Computed values

When Ag4Au5Cu [P2/m, monoclinic] is calculated with r2SCAN+rVV10, the average volume per atom is 16.5 A^3/atom.
We ran r2SCAN+rVV10 with HSE06 band edges on the TlBr (110)/WSe2 (0001) heterojunction and found that its valence-band edge of TlBr above that of WSe2 is -0.611 eV and its conduction-band edge of TlBr above that of WSe2 is -0.176 eV.
When La2CoCuN [P4/mmm] is calculated with r2SCAN meta-GGA, the Im ε_inter at ħω = 0.5 eV is 31, the Im ε_inter at ħω = 0.75 eV is 28, the Im ε_inter at ħω = 1 eV is 27, the Im ε_inter at ħω = 1.25 eV is 28, the Im ε_inter at ħω = 1.5 eV is 20 and the Im ε_inter at ħω = 2 eV is 17.
When the K2HgO2 (001)/GaAs (110) heterojunction is calculated with r2SCAN+rVV10 with HSE06 band edges, the valence-band edge of K2HgO2 above that of GaAs is 0.475 eV and the conduction-band edge of K2HgO2 above that of GaAs is 2.46 eV.
When SrNb2O6 [P21/c] is calculated with DD-r2SCANH with spin-orbit coupling, the calculated band gap is 5.28 eV. Experiment gives SrNb2O6 (P21/c) a band gap of 4.18 eV (powder, UV-vis diffuse reflectance absorption edge).
We ran HSE06 with spin–orbit coupling on free carriers (electrons) in Ba2SrIn2As4 [C2/m, monoclinic] and found that its highest power factor normalised by the relaxation time at 300 K is 9.6 ×10¹⁰ W/(m K² s), its highest power factor normalised by the relaxation time at 600 K is 25 ×10¹⁰ W/(m K² s) and its highest power factor normalised by the relaxation time at 900 K is 37 ×10¹⁰ W/(m K² s).
When RhNpRuO6 [P-31c, trigonal] is calculated with r2SCAN+U, the E_f is -1.88 eV/atom.
When YScSi2O7 [P2/c, monoclinic] is calculated with HSE06 hybrid DFT, the calculated smallest direct band-gap energy Eg,dir is 6.61 eV and the calculated fundamental gap including spin–orbit effects is 6.61 eV.
We ran r2SCAN meta-GGA on SrOs2O6 [P-31m] (+0.5% biaxial strain in the (0001) plane) and found that its strain along the (0001) plane normal is -0.720 %.
When PdAuZn6 [P4/mmm, tetragonal] is calculated with r2SCAN meta-GGA, the Im ε_inter at ħω = 3 eV is 8.2 and the Im ε_inter at ħω = 5 eV is 5.3.
We ran r2SCAN meta-GGA on HfPt4Zn2Ga [P4/mmm, tetragonal] and found that its CIE 1976 lightness is 76, its a* value is -2, its CIE b* is 2 and its colour coordinate C* (CIELAB) is 3.
When TaGeSb [P4/nmm, tetragonal] is calculated with r2SCAN meta-GGA, the density of states at the Fermi level with spin-orbit coupling is 0.27 per eV per atom.
When BaCuSi [P213] is calculated with DFT (PBEsol), the average volume per atom is 23.2 A^3/atom.
When Y5Sn3 on AlN(000-1) is calculated with r2SCAN with HSE06 band edges (remark: this method failed its lab check), the Schottky barrier to the conduction band is 2.43 eV and the Schottky barrier to the valence band is 3.18 eV.
We ran r2SCAN with spin–orbit coupling on CdZnTe2 [Cm, monoclinic] and found that its intrinsic thermopower at 600 K is -734 uV/K and its intrinsic thermopower at 900 K is -480 uV/K.
When P2Se [C2/m, monoclinic] is calculated with r2SCAN+rVV10, the ΔE_hull is 91 meV/atom, the crystal binding energy relative to isolated atoms is 3.23 eV/atom and the mass density is 3.05 g/cm³.
When Li6MoO6 [R-3] is calculated with r2SCAN meta-GGA, the mass density is 3.21 g/cm³, the formation energy ΔEcp relative to the most competing phases is 13 meV/atom and the crystal binding energy relative to isolated atoms is 4.68 eV/atom.
When TaMoIrPt [Pmmm] is calculated with r2SCAN meta-GGA, the elastic stiffness C44 is 194 GPa, the elastic stiffness C55 is 204 GPa and the elastic stiffness C66 is 249 GPa.
We ran r2SCANh on KNbS2 [P63/mmc, hexagonal] and found that its E_f is -1.42 eV/atom.
We ran r2SCAN meta-GGA on As on Ta's site in amorphous Ta2O5 (mean over sites, Fermi level at the valence band's top, against black As and bcc Ta) (remark: the same calculation in HSE06 failed its lab check; a learned potential made the glass) and found that its defect formation energy (q = +1) is 6.28 eV, its defect formation energy (q = 0) is 6.57 eV, its defect formation energy (q = -1) is 9.41 eV and its defect formation energy (q = -2) is 10.84 eV.
We ran HSE06 hybrid DFT on NaIn5Br6 [C2/m, monoclinic] and found that its calculated smallest direct band-gap energy Eg,dir is 1.63 eV and its calculated fundamental gap including spin–orbit effects is 1.50 eV.
We ran r2SCAN with spin–orbit coupling on p-type transport in InAlS2 [C2/c, monoclinic] (remark: The undoped crystal's own electrons and holes change the coefficient by 10 μV/K or more up to 10¹⁸ per cm³ at 600 K and up to 10¹⁹ at 900 K, and the second set's often at heavier doping and lower temperature too. Those values hang on the gap, and on giving electrons and holes the same relaxation time. r2SCAN usually makes a gap too narrow. HSE06 gives these bands a gap of 0.92 eV) and found that its S at carrier concentration 1e+18 cm⁻³ and T = 900 K is 64 uV/K, its S at carrier concentration 1e+19 cm⁻³ and T = 900 K is 473 uV/K, its S at carrier concentration 1e+20 cm⁻³ and T = 900 K is 314 uV/K and its S at carrier concentration 1e+21 cm⁻³ and T = 900 K is 125 uV/K.
When Pt3Zn4 [R-3m] is calculated with r2SCAN meta-GGA, the calculated band gap is 0.00 eV.
When the point defect H_i in NaLi2CuBr4 [I-42m, tetragonal] is calculated with r2SCAN+rVV10 with HSE06 band edges, the E(+/0) - E_VBM is 0.99 eV, the donor ionization energy (+/0) is 3.04 eV, the acceptor ionization energy (0/-) is 1.78 eV and the E_CBM - E(0/-) is 2.25 eV.